Simulation summary

Q: What does r2SCAN+rVV10 give for double perovskite Cs2AgAuCl6 (I4/mmm)?
A: The mass per unit volume is 4.57 g/cm³, the signed distance to the hull of all other phases (positive above) is -16 meV/atom and the cohesive energy of the solid is 3.02 eV per atom.

Q: What does rev-vdW-DF2 give for Bi4PdSe6 (R-3m)?
A: The net magnetization is 0.0 μB/atom.

Q: What does r2SCAN+rVV10 give for CsInI3 (Pm-3m)?
A: The cell volume per atom is 44 A^3/atom.

Q: What does PBEsol give for alpha-Sc (at 4.5 GPa)?
A: The lattice parameter along the a axis is 3.206 Å, the c lattice constant is 4.958 Å, the mass per unit volume is 3.383 g/cm³, the average nearest-neighbor distance ⟨dNN⟩ is 3.094 Å, the distance from scandium to the closest atom in its first coordination shell is 3.094 Å and the d_max from Sc to its first coordination shell is 3.206 Å.
Experimentally, Sc (hcp (A3), P63/mmc) at ambient pressure has a = 3.31, c = 5.25 Å. Experimentally, Sc (α, P63/mmc) at ambient pressure has a density of 2.99 g/cm³ (293 K).

Q: What does r2SCAN+rVV10 give for KBeF3 (Pnma)?
A: The theoretical band gap is 7.8 eV.

Q: What does r2SCAN+rVV10 give for Mn2CrTi2N5 (R3m)?
A: The cell volume per atom is 10 A^3/atom.

Task: estimate the PBE+U result for Ba2VO4 (I4/mmm).
Answer: net magnetization 0.0 μB/atom

Q: What does r2SCAN+rVV10 give for KSb(PO4)2 (R-3)?
A: The net magnetization is 0.0 μB/atom.

Q: What does r2SCAN+rVV10 give for NaAuSe (Cmcm)?
A: The net magnetization is 0.0 μB/atom.

Q: What does VASP (PBEsol) give for diamond (C), doped with 10^19 cm⁻³ B, grown at 1100 °C (remark: in holes, at the solubility limit)?
A: The common logarithm of the doping limit per cubic centimetre is 18.28.

Q: What does HSE06 give for BaMgN2H2 (I4/mcm)?
A: The net magnetization is 0.0 μB/atom.

Q: What does r2SCAN+rVV10 give for Sr2NbO3N (Cc)?
A: The theoretical band gap is 2.1 eV.

Q: What does HSE06 give for SnP2S6 (R3)?
A: The theoretical band gap is 2.1 eV.
In the lab, SnP2S6 (R3) shows a band gap of 2.3 eV (layered rhombohedral R3, single crystal, UV-Vis-NIR transmission).

Task: estimate the PBEsol result for 2H-SiC (P63mc) (+2.4% uniaxial strain along [0001]).
Answer: minimum optical phonon frequency ω_min at the Γ point (imaginary modes negative) 253.9 cm-1, average lattice thermal conductivity at 300 K 416.2 W/m-K, phonon thermal conductivity perpendicular to the c-axis at 300 K 448.6 W/m-K, lattice thermal conductivity parallel to c (300 K) 351.6 W/m-K and κl,avg (300 K, no isotope scattering) 467.3 W/m-K
Measurements on unstrained SiC (6H, P63mc) find a thermal conductivity of 273 W/(m K) (single crystal, along c, 300 K, semi-insulating). Measurements on unstrained SiC (hexagonal α, P63mc) find a thermal conductivity of 490 W/(m K) (single crystal, in the basal plane, 298 K). Measurements on unstrained SiC (phase not stated) find a thermal conductivity of 4.9 W/(cm K) (300 K).

Task: estimate the G0W0 from r2SCAN result for HfZrO2S2 (R3m).
Answer: min. Eg^dir (G0W0, r2SCAN start) 3.75 eV and r2SCAN-based G0W0 direct–fundamental gap difference 0.05 eV

Q: What does HSEsol give for BaCdS2 (Pnma)?
A: The cell volume per atom is 26 A^3/atom.
Experimentally, it has a volume of 26.38 Å³/atom (diffraction).